r²SCAN+rVV10 predicts that Tl3Sm3HfS8 in R-3m, no. 166 has an average volume per atom of 28 Å^3/atom. r²SCAN+rVV10 predicts that HgAlSeBr in P3m1, no. 156 has a calculated Eg (direct) of 2.54 eV and a calculated electronic band gap Eg with SOC included of 2.03 eV. HSE06 predicts that Nb2WSi6 in C222, no. 21 has an average volume per atom of 14 Å^3/atom. r2SCAN predicts that FePt2Cu in R-3m, no. 166 has a magnetization M of 0.9 Bohr magnetons per atom. r²SCAN+U predicts that CaMoSbO6 in C2/c (at 300 K) has a phonon thermal conductivity along the a axis of 3.8 W m-1 K-1, a b-axis lattice thermal conductivity of 3.8 W m-1 K-1 and a phonon thermal conductivity parallel to c of 2.2 W m-1 K-1. r²SCAN+rVV10 gives Sr(111) on N-ended Ti3AlN(111) (antiperovskite structure) a work of interfacial separation per unit area of 1.84 J/m^2, a W_adh (upper limit 2 × metal surface energy) of 0.86 J/m^2, a contact angle θ of 0 degrees and a film–substrate separation of 1.90 angstrom. r²SCAN and HSE06 gives Y2CuO4 in Cmce, no. 64 a maximum polar-mode LO frequency ωLO of 651 cm-1. LDA gives SrPt5 in P6/mmm an average volume per atom of 18 Å^3/atom. Measurements on it find a volume of 18.35 Å³/atom (diffraction). r2SCAN predicts that germanium diphosphide (GeP2) in Pbam, no. 55 has an incompressibility of 19 GPa. r²SCAN+U predicts that a neutral missing O atom in triple perovskite barium cobalt niobate (6i site at (0.17, 0.83, 0.68), O-rich conditions) has a change in net magnetic moment of 2 Bohr magnetons. r²SCAN+rVV10 predicts that TiN(100) on a LaSeF(10-10) substrate (remark: this method failed a lab check: work of separation) has an interface separation energy of 0.659 J/m^2. HSE06 predicts that Tl2LaPrS4 in P2/m, no. 10 (remark: 4f levels left out) has a calculated Eg (direct) of 2.47 eV, a calculated electronic band gap Eg with SOC included of 2.32 eV and a calculated smallest direct gap including spin–orbit coupling (SOC) of 2.48 eV. r2SCAN predicts that zirconium silicon sulfide (ZrSiS) in P4/nmm, no. 129 has an unscreened Drude plasma frequency ħω_p of 2.59 eV, a minimum unscreened ħω_p over polarizations of 1.07 eV, a lowest bulk plasmon energy of 19.93 eV, a solar absorptance of an opaque sample of 54 %, a T_vis of a 10 nm film of 29 % and a spectral width of the indefinite-permittivity range of 0.34 eV. Experiment gives it a plasma energy of 1.08 eV (along c, 295 K, polarised reflectivity). r2SCAN predicts that Zr5FeBi3 in P-62m has a C11 of 189 GPa, a C12 of 74.2 GPa, a C13 of 53.3 GPa, a C33 of 217 GPa and a C44 of 52.6 GPa. r2SCAN predicts that La3PuO8 in Cmcm has an average volume per atom of 15 Å^3/atom. HSE06 predicts that KNa2YBr6 in R3, no. 146 has a calculated Eg (direct) of 5.82 eV. r2SCAN gives neutral antisite Mg on the Cd sublattice in Mg2CdZnTe4 in Cm, no. 8 (periodic cell with 32 atoms) a calculated largest spacing between adjacent energy levels near the Fermi level of 1.973 eV and a calculated HOMO-LUMO gap of 1.973 eV. PET-MAD-S 1.6 (machine-learned potential) gives HfV3In2C2 in P3m1, no. 156 an average volume per atom of 14 Å^3/atom. r²SCAN+rVV10 gives Sn5O6 in P2_1/c, no. 14 a first-order pressure coefficient of the electronic gap of -214 meV/GPa, a calculated volumetric deformation potential of the energy gap of 5.95 eV, a calculated volume deformation potential of the minimum direct band gap of 4.44 eV and a modulus of hydrostatic compression of 27.7 GPa. r²SCAN with HSE06 band edges predicts that Hf on Mg's site in MgZn7Se8 in F-43m (remark: further charges may be stable) has a ZPL position for hole capture by a center of charge +1 of 1.72 eV, a relaxation energy E_rel (hole capture, initial charge +1) of 0.25 eV, an average phonon energy ⟨ħω⟩ for hole trapping at a defect of charge +1 of 25 meV, a Huang–Rhys factor S (lower bound, hole capture, q = +1) of 9.9, a classical nonradiative hole-trapping barrier (defect charge +1 before capture) of 2.19 eV and an emission peak energy for radiative hole capture in charge state +1 of 1.47 eV. HSE06 with spin–orbit coupling predicts that hole carriers in Zr2TiNi3PdAs4 in Pm, no. 6 has a maximum PF/τ at room temperature of 1.9 ×10¹⁰ W/(m K² s), a maximum PF/τ at 600 K of 3.5 ×10¹⁰ W/(m K² s) and a maximum PF/τ at 900 K of 3.1 ×10¹⁰ W/(m K² s). HSE06 gives C16H20CuN14 in P-1, no. 2 a calculated energy gap of 3.8 eV. HSE06 gives YbZn2Sb2 in P-3m1, no. 164 a calculated electronic band gap Eg with SOC included of 0.00 eV. LDA predicts that Pt10PbGe in Pmmm, no. 47 (in the unit cell of Pt10SnPb) has a DOS within ~0.4 eV of EF of 0.874 states/eV per atom.